1. Na$_{2}$LiScH$_{6}$ in R3: HSE06 calculated E$_{g}$ (direct) 4.16 eV
2. PbHfO3 in Pnma: HSE06 calculated E$_{g}$ (direct) 3.79 eV [experimental value: PbHfO3 (perovskite, Pbam): band gap = 3.4 eV (optical measurement)]